DFT results

Nb₂VSe₂S₄ in No. 156 by r²SCAN + SOC → magnetic anisotropy constant -1.17 MJ/m³, magnetic anisotropy energy -0.45 meV per magnetic atom, spin magnetisation 0.16 T
Ba2ZnWO6 in Fm-3m, (100) surface, ending in half a plane of Ba over O, from the bulk band edges by r2SCAN meta-GGA → surface electron affinity 0.51 eV
B2 ZrRu by vdW-DF-cx → volume 17.0 Å³ per atom; vs measured: volume = 17.21 Å³/atom (diffraction)
Sc₂Rh₅Ge in No. 55 by r2SCAN meta-GGA → mean interband ε2 from 800 to 2500 nm 40
Pd2Au4In3 in C2/c by DFT (PBEsol) → formation energy -0.28 eV per atom
Ni₇Si in No. 225 by r2SCAN meta-GGA → mean on site force constant (Ni) 172 N/m, mean on site force constant (Si) 123 N/m
CeZnSiH in No. 156 by HSE06 hybrid DFT → calculated least direct gap 0.77 eV
Ag3ZrF7 in Cm by DFT (PBEsol) → shear modulus (Hill average) 10.14 GPa, Young's modulus (Hill average) 28.02 GPa, Poisson's ratio (Hill average) 0.381, longitudinal speed of sound in a polycrystal 3.053 km/s, transverse speed of sound in a polycrystal 1.338 km/s
LaPdSi₃ in No. 107 by r2SCAN meta-GGA → unscreened plasma energy of free electrons 4.76 eV, least unscreened plasma energy over polarisations 2.70 eV, lowest plasmon 15.57 eV, sunlight absorbed by an opaque piece 42 %, daylight through a 10 nm film 19 %, width of hyperbolic range 0.00 eV
HfTi₂Al in No. 63 by r2SCAN meta-GGA → mean Bader basin volume (Hf) 20.9 Å³, mean Bader basin volume (Ti) 14.6 Å³, mean Bader basin volume (Al) 21.5 Å³
CoMn(PO₄)₂ in No. 11, temperature: 300 K by r²SCAN+U → frequency below which heat is carried in 100 nm grains (50%) 85 cm-1, frequency below which heat is carried in 100 nm grains (90%) 205 cm-1
CuCrZrS₄ in No. 8 by r2SCAN meta-GGA → Neel temperature 34 K, mean field temperature 99 K, Curie Weiss temperature 55 K, magnon bandwidth 34 meV, fastest magnon speed 3.8 km/s
CdCo₂P₂ in No. 139, ε_biax = +0.75% in the (100) plane by DFT (PBEsol) → lowest optical phonon at the zone centre (negative if imaginary) 113.5 cm⁻¹
RbNaZnBr₄ in No. 11 by r²SCAN+rVV10 → field gradient Vzz (Rb) -2.35 ×10²¹ V/m², field gradient's asymmetry (Rb) 0.33, quadrupole coupling size (Rb) 7.57 MHz, highest NQR line (Rb) 3.85 MHz, field gradient Vzz (Na) -0.53 ×10²¹ V/m², field gradient's asymmetry (Na) 0.26
PbFCl-type CaBrF in P4/nmm by r²SCAN+rVV10 → distance to the next valence band 0.00 eV
Ge₅SSeTe₃ in No. 8, ε_biax = -2% in the (001) plane by HSE06 hybrid DFT → lowest optical phonon at the zone centre (negative if imaginary) 42.20 cm⁻¹
GdNi0.25Fe0.75O3 in Pnma, random alloy by r²SCAN+U → mean sizes of spin moments in atomic spheres (Gd) 6.86 μB, mean sizes of spin moments in atomic spheres (Fe) 3.85 μB, mean sizes of spin moments in atomic spheres (Ni) 1.04 μB
AgCd2GaSe2S2 in Cm by r2SCAN meta-GGA → Frohlich binding (hole) 24 meV, Frohlich binding (electron) 12 meV
Fd-3m TiW(110) [bcc (110)] on Fm-3m Cu(110), fit 2 by r²SCAN+rVV10 → work of separation 4.15 J/m², shortest distance across 2.58 Å, contact potential 0.157 eV
ZnO in P63mc by r2SCAN meta-GGA → largest Pockels coefficient 4.25 pm/V, largest n3r 40.0 pm/V, largest n3r over the permittivity along the field 4.24 pm/V
α-quartz SiO₂, Naᵢ–Al_{Si} pair by HSE06 hybrid DFT → net spin moment (charge +1) 1 μB, net spin moment (charge 0) 0 μB
1T-PtS₂, point defect V_{Pt}, in the growth environment that most promotes this defect by r²SCAN+rVV10 with HSE06 band edges (remark: further charges may be stable) → formation energy with Fermi level in mid gap 2.87 eV
CeRhSb in No. 62 by r2SCAN meta-GGA → bulk modulus 99 GPa
Pd₃Pt₂Ag in No. 123 by r2SCAN meta-GGA → site moments (Pt) 0.30 μB
ScCoPdSn in No. 129 by r2SCAN meta-GGA (remark: the magnetic order is undecided) → magnetic moment 0.34 μB per atom
Rb₂NaWF₆ in No. 225 by r²SCAN+U → other spins edge below the valence band top 3.90 eV, other spins edge above the conduction band bottom 0.41 eV
devitrite (Na₂Ca₃Si₆O₁₆), point defect Al_{Si}, 2i site at (0.11, 0.9, 0.86) by r²SCAN with HSE06 band edges (remark: further charges may be stable) → emission width at 300 K (electron capture at charge 0) 0.78 eV
MnZrO₄ in No. 13 by r²SCAN+U → elastic constant (C46) -3.9 GPa
NbMnP in No. 11 by r2SCAN meta-GGA → resistivity times mean free path along worst axis 39.7 ×10⁻¹⁶ Ω m², spin polarisation of current -10 %
SrLaZn₃In in No. 156 by DFT (PBEsol) → lowest optical phonon at the zone centre (negative if imaginary) 64.23 cm⁻¹
Cu₂Ga₂Te₃S in No. 5, temperature: 600 K by r²SCAN+rVV10 → frequency below which heat is carried (50%) 37 cm-1, frequency below which heat is carried (90%) 71 cm-1
FrInO₂ in No. 122 by SCAN+rVV10 → electron effective mass 0.28 electron masses